Calculated properties

r²SCAN run on cubic Li23Sr6 [No. 225] finished: convex hull distance ΔE_hull = 0.0 meV per atom, atomisation energy per atom = 1.63 eV atom⁻¹, density of states at the Fermi energy = 0.62 per eV per atom, Sommerfeld constant without mass enhancement = 42.0 mJ/(mol K²), calculated density = 1.37 g/cc
r2SCAN, quasi-harmonic to first order, at constant pressure, with the electrons' part, if any run on La4CoNi [Pmc21] finished: r2SCAN-calculated heat capacity Cp at 300 K = 151.2 J/(mol K)
PBEsol+DMFT run on rhombohedral VWO2 [No. 166] finished: γ = 10.392 mJ/(mol K²)
r²SCAN run on SrFeRuGe2 [I-4m2] finished: convex hull distance ΔE_hull = 53 meV per atom, atomisation energy per atom = 4.50 eV atom⁻¹, density of states at the Fermi energy = 0.38 per eV per atom, Sommerfeld constant without mass enhancement = 4.50 mJ/(mol K²), calculated density = 6.91 g/cc
r²SCAN run on tetragonal LaMgPd2Zn [No. 119] finished: convex hull distance ΔE_hull = 41 meV per atom, atomisation energy per atom = 3.74 eV atom⁻¹, density of states at the Fermi energy = 0.44 per eV per atom, Sommerfeld constant without mass enhancement = 5.25 mJ/(mol K²), calculated density = 7.24 g/cc
r²SCAN run on monoclinic ZnSnO2 [No. 12] finished: vibrational entropy S_vib at T = 50 K = 14.0 J/(mol K), vibrational entropy S_vib at T = 100 K = 36.8 J/(mol K), vibrational entropy S_vib at T = 200 K = 76.4 J/(mol K), vibrational entropy S_vib at T = 298 K = 107.6 J/(mol K), vibrational entropy S_vib at T = 600 K = 170.8 J/(mol K), vibrational entropy S_vib at T = 1000 K = 220.0 J/(mol K)
PBEsol+DMFT run on Ta2VWC3 [Cm] finished: γ = 5.579 mJ/(mol K²)
PBEsol+DMFT run on hexagonal Sc6RuSe2 [No. 189] finished: γ = 17.541 mJ/(mol K²)
r²SCAN run on HfCuSiAs [P4/nmm] finished: specific heat (300 K) = 0.274 J/g·K, molar electronic heat capacity C_e = 0.4 J/(mol K)
r²SCAN run on MoNi2Pt9 [P4/mmm] finished: convex hull distance ΔE_hull = 30 meV per atom, atomisation energy per atom = 5.66 eV atom⁻¹, density of states at the Fermi energy = 0.95 per eV per atom, Sommerfeld constant without mass enhancement = 26.8 mJ/(mol K²), calculated density = 18.56 g/cc, SOC-corrected formation energy = -0.142 eV atom⁻¹
r²SCAN run on AlCrRhO6 [P42nm] finished: convex hull distance ΔE_hull = 71 meV per atom, atomisation energy per atom = 5.20 eV atom⁻¹, density of states at the Fermi energy = 0.26 per eV per atom, Sommerfeld constant without mass enhancement = 5.49 mJ/(mol K²), calculated density = 5.36 g/cc
r2SCAN+rVV10 run on monoclinic NaTe6 [No. 15] finished: convex hull distance ΔE_hull = 62 meV per atom, atomisation energy per atom = 2.52 eV atom⁻¹, density of states at the Fermi energy = 0.13 per eV per atom, Sommerfeld constant without mass enhancement = 2.10 mJ/(mol K²), calculated density = 5.63 g/cc, SOC-corrected formation energy = -0.205 eV atom⁻¹
r²SCAN run on orthorhombic Sc3CuZn3 [No. 44] finished: convex hull distance ΔE_hull = 59 meV per atom, atomisation energy per atom = 3.23 eV atom⁻¹, density of states at the Fermi energy = 0.69 per eV per atom, Sommerfeld constant without mass enhancement = 11.41 mJ/(mol K²), calculated density = 5.22 g/cc
r²SCAN run on tetragonal UNpSbN2 [No. 107] finished: convex hull distance ΔE_hull = 0.0 meV per atom, atomisation energy per atom = 5.87 eV atom⁻¹, density of states at the Fermi energy = 0.10 per eV per atom, Sommerfeld constant without mass enhancement = 1.15 mJ/(mol K²), calculated density = 10.89 g/cc, SOC-corrected formation energy = -1.499 eV atom⁻¹
r²SCAN run on rhombohedral Sc4Ru3Ge [No. 166] finished: convex hull distance ΔE_hull = 16 meV per atom, atomisation energy per atom = 5.54 eV atom⁻¹, density of states at the Fermi energy = 0.44 per eV per atom, Sommerfeld constant without mass enhancement = 8.24 mJ/(mol K²), calculated density = 6.89 g/cc
r2SCAN, harmonic run on tetragonal ScRu2Ge2 [No. 139], element: Sc finished: ratio of upper to lower edge energy of the lowest-energy phonon gap with the r2SCAN meta-GGA (taken as 1 if gapless) = 1, zero-point energy E_ZP from r2SCAN phonons = 33.7 meV per atom, S_vib(298 K, r2SCAN) = 162.5 J/(mol K), mean vibration frequency of scandium atoms with the r²SCAN meta-GGA = 104 cm⁻¹, average force constant of the Sc atoms from the r2SCAN meta-GGA = 30 N/m, RMS displacement of Sc along one axis at 0 K (r2SCAN) = 0.0617 Å
r²SCAN run on orthorhombic Sr3In2Sn2 [No. 71] finished: convex hull distance ΔE_hull = 30 meV per atom, atomisation energy per atom = 3.08 eV atom⁻¹, density of states at the Fermi energy = 0.27 per eV per atom, Sommerfeld constant without mass enhancement = 4.48 mJ/(mol K²), calculated density = 5.07 g/cc, SOC-corrected formation energy = -0.695 eV atom⁻¹
r²SCAN run on Sc2Nb2C3 [C2/m] finished: convex hull distance ΔE_hull = 3 meV per atom, atomisation energy per atom = 7.00 eV atom⁻¹, density of states at the Fermi energy = 0.33 per eV per atom, Sommerfeld constant without mass enhancement = 5.39 mJ/(mol K²), calculated density = 5.49 g/cc
PBEsol+DMFT run on cubic TiTaMoAl [No. 216] finished: γ = 1.516 mJ/(mol K²)
r2SCAN, harmonic run on hexagonal DyNiIn [No. 189], element: Ni finished: ratio of upper to lower edge energy of the lowest-energy phonon gap with the r2SCAN meta-GGA (taken as 1 if gapless) = 1.14, zero-point energy E_ZP from r2SCAN phonons = 21.7 meV per atom, S_vib(298 K, r2SCAN) = 123.9 J/(mol K), mean vibration frequency of nickel atoms with the r²SCAN meta-GGA = 138 cm⁻¹, average force constant of the Ni atoms from the r2SCAN meta-GGA = 70 N/m, RMS displacement of Ni along one axis at 0 K (r2SCAN) = 0.04776 Å
r²SCAN run on Sr4GaSn [C2/c] finished: convex hull distance ΔE_hull = 67 meV per atom, atomisation energy per atom = 2.69 eV atom⁻¹, density of states at the Fermi energy = 0.33 per eV per atom, Sommerfeld constant without mass enhancement = 4.68 mJ/(mol K²), calculated density = 3.68 g/cc, SOC-corrected formation energy = -0.482 eV atom⁻¹
r²SCAN run on hexagonal MnIrGe [No. 189] finished: convex hull distance ΔE_hull = 34 meV per atom, atomisation energy per atom = 5.13 eV atom⁻¹, density of states at the Fermi energy = 0.37 per eV per atom, Sommerfeld constant without mass enhancement = 2.58 mJ/(mol K²), calculated density = 12.04 g/cc, SOC-corrected formation energy = -0.377 eV atom⁻¹
r²SCAN run on tetragonal PbBrF [No. 129] finished: vibrational entropy S_vib at T = 50 K = 26.7 J/(mol K), vibrational entropy S_vib at T = 100 K = 59.7 J/(mol K), vibrational entropy S_vib at T = 200 K = 104.1 J/(mol K), vibrational entropy S_vib at T = 298 K = 132.6 J/(mol K), vibrational entropy S_vib at T = 600 K = 183.9 J/(mol K), vibrational entropy S_vib at T = 1000 K = 222.0 J/(mol K)
r²SCAN run on tetragonal Zr5Ti4Ir4 [No. 87] finished: convex hull distance ΔE_hull = 69 meV per atom, atomisation energy per atom = 6.53 eV atom⁻¹, density of states at the Fermi energy = 0.71 per eV per atom, Sommerfeld constant without mass enhancement = 21.8 mJ/(mol K²), calculated density = 9.63 g/cc, SOC-corrected formation energy = -0.709 eV atom⁻¹
r²SCAN run on monoclinic Rh2PtSn4 [No. 12] finished: convex hull distance ΔE_hull = 62 meV per atom, atomisation energy per atom = 4.66 eV atom⁻¹, density of states at the Fermi energy = 0.33 per eV per atom, Sommerfeld constant without mass enhancement = 5.46 mJ/(mol K²), calculated density = 10.18 g/cc, SOC-corrected formation energy = -0.421 eV atom⁻¹
r²SCAN run on La4YSn3 [I4/mcm] finished: convex hull distance ΔE_hull = 0.0 meV per atom, atomisation energy per atom = 4.55 eV atom⁻¹, density of states at the Fermi energy = 0.83 per eV per atom, Sommerfeld constant without mass enhancement = 15.68 mJ/(mol K²), calculated density = 6.51 g/cc, SOC-corrected formation energy = -0.852 eV atom⁻¹
r²SCAN run on rhombohedral Y4MgZn2Ga [No. 166] finished: convex hull distance ΔE_hull = 36 meV per atom, atomisation energy per atom = 3.39 eV atom⁻¹, density of states at the Fermi energy = 0.80 per eV per atom, Sommerfeld constant without mass enhancement = 15.04 mJ/(mol K²), calculated density = 5.06 g/cc
r²SCAN run on monoclinic Y2Cu2O5 [No. 12] finished: C_V at 50 K = 29.7 J/(mol K), C_V at 100 K = 81.9 J/(mol K), C_V at 200 K = 150.3 J/(mol K), C_V at 298 K = 181.8 J/(mol K), C_V at 600 K = 212.4 J/(mol K), C_V at 1000 K = 219.6 J/(mol K); vs measured: Y2Cu2O5 (Pna21): heat capacity 184.3 J/(mol K) (powder, 298.15 K, adiabatic calorimetry)
r2SCAN, harmonic, at constant volume run on PaFe2 [Fd-3m] finished: C_v (r2SCAN, harmonic, T = 298 K) = 71.1 J/(mol K)
PBEsol+DMFT run on cubic TaNi3 [No. 221] finished: γ = 31.768 mJ/(mol K²)
r²SCAN run on monoclinic Pb2Cu(BO3)2 [No. 14] finished: C_V at 50 K = 53 J/(mol K), C_V at 100 K = 101 J/(mol K), C_V at 200 K = 157 J/(mol K), C_V at 298 K = 190 J/(mol K), C_V at 600 K = 240 J/(mol K), C_V at 1000 K = 260 J/(mol K)
r²SCAN run on orthorhombic Y3Ni2Al9 [No. 71] finished: convex hull distance ΔE_hull = 53 meV per atom, atomisation energy per atom = 4.41 eV atom⁻¹, density of states at the Fermi energy = 0.37 per eV per atom, Sommerfeld constant without mass enhancement = 12.2 mJ/(mol K²), calculated density = 4.14 g/cc